Calculated properties

| formula | symmetry | functional | result | expt. |
|---|---|---|---|---|
| CdAlSbS | R3m | Boltzmann equation in the hybrid HSE06 | share of the lattice thermal conductivity that is tunnelling between modes at 300 K by the Boltzmann equation in HSE06 0.50 %; ratio of the best direction's lattice thermal conductivity to the worst's at 300 K by the Boltzmann equation in HSE06 1.12; lattice thermal conductivity in its worst direction at 300 K by the Boltzmann equation in HSE06 9.29 W/(m K); mean width of the phonons, as a share of their frequency, at 300 K by the Boltzmann equation in HSE06 1.21 %; mean lattice thermal conductivity at 300 K by the Boltzmann equation in HSE06 10.03 W/(m K); mean lattice thermal conductivity in HSE06 at 300 K in grains of 20 nm 2.249 W/(m K) | - |
| chalcopyrite silver gallium selenide | - | Boltzmann equation in the hybrid HSE06 | share of the lattice thermal conductivity that is tunnelling between modes at 300 K by the Boltzmann equation in HSE06 9.00 %; ratio of the best direction's lattice thermal conductivity to the worst's at 300 K by the Boltzmann equation in HSE06 1.06; lattice thermal conductivity in its worst direction at 300 K by the Boltzmann equation in HSE06 1.17 W/(m K); mean width of the phonons, as a share of their frequency, at 300 K by the Boltzmann equation in HSE06 4.00 %; mean lattice thermal conductivity at 300 K by the Boltzmann equation in HSE06 1.22 W/(m K); mean lattice thermal conductivity in HSE06 at 300 K in grains of 20 nm 0.580 W/(m K) | thermal conductivity = 1.1 W/(m K) (295 K, earlier value) |
| Sr2Zn2As3 | C2/m | Boltzmann equation in the hybrid HSE06 | share of the lattice thermal conductivity that is tunnelling between modes at 300 K by the Boltzmann equation in HSE06 10.76 %; ratio of the best direction's lattice thermal conductivity to the worst's at 300 K by the Boltzmann equation in HSE06 1.70; lattice thermal conductivity in its worst direction at 300 K by the Boltzmann equation in HSE06 1.62 W/(m K); mean width of the phonons, as a share of their frequency, at 300 K by the Boltzmann equation in HSE06 2.19 %; mean lattice thermal conductivity at 300 K by the Boltzmann equation in HSE06 2.09 W/(m K); mean lattice thermal conductivity in HSE06 at 300 K in grains of 20 nm 1.14 W/(m K) | - |
| alumina | Pbcn | Boltzmann equation in the hybrid HSE06 | share of the lattice thermal conductivity that is tunnelling between modes at 300 K by the Boltzmann equation in HSE06 4.27 %; ratio of the best direction's lattice thermal conductivity to the worst's at 300 K by the Boltzmann equation in HSE06 1.20; lattice thermal conductivity in its worst direction at 300 K by the Boltzmann equation in HSE06 19.51 W/(m K); mean width of the phonons, as a share of their frequency, in HSE06 at 300 K 0.9 %; mean lattice thermal conductivity at 300 K by the Boltzmann equation in HSE06 20.86 W/(m K) | Al2O3 (sapphire (α), R-3c): thermal conductivity = 30 W/(m K) (300 K) |